formula, space group, case, method, remark, result, observed
Pb2TeO5, "P-1, No. 2", -, HSE06, -, a 5.887 angstrom; b-axis length 7.455 angstrom; lattice constant c 7.711 angstrom, -
Ca3Al2Si3O12 garnet, -, -, revTPSS, -, a 11.884 angstrom, "a = 11.851 Å (garnet, 298 K, X-ray diffraction)"
Ga5AlSb6, "Pmm2, No. 25", -, r2SCAN, -, a 4.347 angstrom; b-axis length 13.04 angstrom; lattice constant c 6.125 angstrom, -
Sr3BiO6, "R-3, No. 148", +1% [0001] uniaxial strain, r2SCAN, -, a 6.209 angstrom; lattice constant c 14.95 angstrom; density 5.666 g/cc; average nearest-neighbour interatomic distance 2.217 angstrom; d_min(Bi–first shell) 2.104 angstrom; distance from bismuth to the furthest atom in its first coordination sphere 2.104 angstrom, -
YPdP, "P63/mmc, No. 194", +1% biaxial strain parallel to (0001), r2SCAN, -, a 4.188 angstrom; lattice constant c 7.492 angstrom; density 6.605 g/cc; average nearest-neighbour interatomic distance 2.631 angstrom; d_min(Pd–first shell) 2.418 angstrom; distance from palladium to the furthest atom in its first coordination sphere 2.418 angstrom, -
La2Y2PtCu3, Pmm2, Pmm2 order with 50% unlike pairs, r2SCAN, -, a 3.954 angstrom; b-axis length 4.500 angstrom; lattice constant c 10.55 angstrom; density 7.445 g/cc; average nearest-neighbour interatomic distance 2.844 angstrom, -
Mn4FeGa, C2/m, -, PBEsol, doubtful, a 7.930 angstrom; b-axis length 3.580 angstrom; lattice constant c 5.010 angstrom; density 8.541 g/cc; average nearest-neighbour interatomic distance 2.435 angstrom; average distance from Fe to its 12 nearest neighbors 2.488 angstrom, -
La10OSe14, "I41/acd, No. 142", -, rev-vdW-DF2, -, a 15.892 angstrom; lattice constant c 21.009 angstrom, "a = 15.888, c = 21.014 Å (153 K, diffraction)"